Within HSE06, W₂F₅ (space group P4/mmm, #123) is found to have a computed electronic band gap of 0.0 eV. Within r²SCAN+rVV10, Rb₃AgI₄ (space group P-42₁c, #114) is found to have a computed electronic band gap of 3.6 eV. zinc-blende BP (space group F-43m) was studied in PBE, where its computed electronic band gap equals 1.3 eV. Measurements on it find a band gap of 2.0 eV (298 K). Within PBE+D3(BJ), rocksalt silver chloride (space group Fm-3m, #225) is found to have a computed electronic band gap of 1.1 eV. When AgCl (Fm-3m) is measured, the band gap is 3.25 eV (indirect). Within r²SCAN+rVV10, Mg(ClO₄)₂·4H₂O (space group C2/m, #12) is found to have a computed electronic band gap of 6.3 eV. Within LDA, LaCuSi3 (space group I4mm) is found to have a computed electronic band gap of 0.0 eV. Within HSE06@PBE, the (110) facet of CsCl (cesium chloride) (space group Pm-3m, #221) (film thickness 16.8 Å) is found to have a computed electronic band gap of 5.7 eV. Measurements on bulk CsCl (Pm-3m) find a band gap of 8.3 eV. rutile germanium dioxide (+2% strain along [100], no Poisson relaxation) was studied in mBJ, where its computed electronic band gap equals 3.3 eV. In experiments on unstrained GeO2 (rutile, P42/mnm), the band gap is 4.68 eV.